HSE gives LaCeMo2O8 in I-4 a largest absolute integrated magnetization in any Ce atomic sphere of 0.96 Bohr magnetons and a largest absolute integrated magnetization in any Mo atomic sphere of 0.46 Bohr magnetons.
HSE gives trigonal potassium hexafluororhodate(IV) in P-3m1 a largest absolute integrated magnetization in any Rh atomic sphere of 0.63 Bohr magnetons.
HSE predicts that orthorhombic Rb<sub>2</sub>CuCoF<sub>6</sub> in Cmmm has a largest absolute integrated magnetization in any Co atomic sphere of 2.62 Bohr magnetons and a largest absolute integrated magnetization in any Cu atomic sphere of 0.81 Bohr magnetons.
HSE gives KMn(PO4)2 in P-1 a largest absolute integrated magnetization in any Mn atomic sphere of 2.61 Bohr magnetons and a largest absolute integrated magnetization in any O atomic sphere of 0.32 Bohr magnetons.
HSE gives orthorhombic vanadium(IV) fluoride in Cmmm a largest absolute integrated magnetization in any V atomic sphere of 0.76 Bohr magnetons.
HSE gives orthorhombic MnPuO<sub>4</sub> in Cmmm a largest absolute integrated magnetization in any Mn atomic sphere of 3.36 Bohr magnetons, a largest absolute integrated magnetization in any Pu atomic sphere of 2.79 Bohr magnetons and a largest absolute integrated magnetization in any O atomic sphere of 0.13 Bohr magnetons.
HSE predicts that monoclinic CaCo(PO<sub>4</sub>)<sub>2</sub> in C2/m has a largest absolute integrated magnetization in any Co atomic sphere of 3.03 Bohr magnetons and a largest absolute integrated magnetization in any O atomic sphere of 0.23 Bohr magnetons.
HSE gives triclinic PbFeBrCl<sub>4</sub> in P-1 a largest absolute integrated magnetization in any Fe atomic sphere of 3.92 Bohr magnetons and a largest absolute integrated magnetization in any Cl atomic sphere of 0.16 Bohr magnetons.
HSE predicts that triclinic CuCd<sub>2</sub>V<sub>2</sub>O<sub>8</sub> in P-1 has a largest absolute integrated magnetization in any Cu atomic sphere of 0.73 Bohr magnetons.
HSE predicts that monoclinic AlW<sub>2</sub>MoO<sub>8</sub> in P2/c has a largest absolute integrated magnetization in any Mo atomic sphere of 1.62 Bohr magnetons and a largest absolute integrated magnetization in any W atomic sphere of 0.35 Bohr magnetons.
HSE predicts that Cu9Ta16O48 in Fmmm has a largest absolute integrated magnetization in any Cu atomic sphere of 0.75 Bohr magnetons.
HSE predicts that Li4MnO4 in P-1 has a largest absolute integrated magnetization in any Mn atomic sphere of 2.51 Bohr magnetons.
HSE predicts that rhombohedral MnTi<sub>3</sub>V<sub>2</sub>(PO<sub>4</sub>)<sub>6</sub> in R3 has a largest absolute integrated magnetization in any Mn atomic sphere of 4.14 Bohr magnetons and a largest absolute integrated magnetization in any V atomic sphere of 2.33 Bohr magnetons.
HSE predicts that monoclinic Ag<sub>3</sub>CrI<sub>2</sub>F<sub>6</sub> in C2/m has a largest absolute integrated magnetization in any Cr atomic sphere of 2.26 Bohr magnetons, a largest absolute integrated magnetization in any Ag atomic sphere of 0.25 Bohr magnetons and a largest absolute integrated magnetization in any I atomic sphere of 0.18 Bohr magnetons.
HSE predicts that monoclinic Os<sub>2</sub>NBr<sub>8</sub> in C2/m has a largest absolute integrated magnetization in any Os atomic sphere of 0.39 Bohr magnetons, a largest absolute integrated magnetization in any Br atomic sphere of 0.15 Bohr magnetons and a largest absolute integrated magnetization in any N atomic sphere of 0.13 Bohr magnetons.
HSE gives double perovskite Ba<sub>2</sub>MnMoO<sub>6</sub> a largest absolute integrated magnetization in any Mn atomic sphere of 4.23 Bohr magnetons. Measurements on it find an ordered moment of 4.04 μB (cubic rock-salt-ordered double perovskite, powder, for Mn, neutron diffraction).